Computed values

| compound | symmetry | method | result | observed |
|---|---|---|---|---|
| cesium dititanate (Cs2Ti2O5) | R-3m, #166 | G0W0 with the Bethe-Salpeter equation (from r2SCAN) | theoretical optical gap by G0W0 and the Bethe-Salpeter equation 4.21 eV; energy of the lowest direct exciton by G0W0 and the Bethe-Salpeter equation 4.21 eV; theoretical binding energy of the exciton that the optical gap counts 1.55 eV | - |
| indium oxyfluoride (InOF) | Fddd, #70 | PBE | density 6.30 g/cm³; energy above competing phases -8 meV/atom; cohesive energy 4.18 eV/atom | density = 6.6 g/cm³ |
| LuAgS2 (lutetium silver sulfide) | I4_1md, #109 | HSE06 | theoretical band gap 1.90 eV | - |
| antifluorite Na2Se | Fm-3m | PBEsol | volume 25.8 Å³/atom | volume = 26.31 Å³/atom (diffraction) |
| potassium strontium vanadate (KSrVO4) | Pnma, #62 | r2SCAN | density 3.72 g/cm³; energy above competing phases -41 meV/atom; cohesive energy 5.55 eV/atom | - |
| Ga2TeS2 | I4_1md, #109 | r2SCAN+rVV10 | static dielectric constant 8.6 | - |
| V3CN | Pnnm, #58 | r2SCAN | formation energy -0.87 eV/atom | - |
| GeSbTe3 | R-3, #148 | r2SCAN+D4 | density 5.79 g/cm³; energy above competing phases -28 meV/atom | - |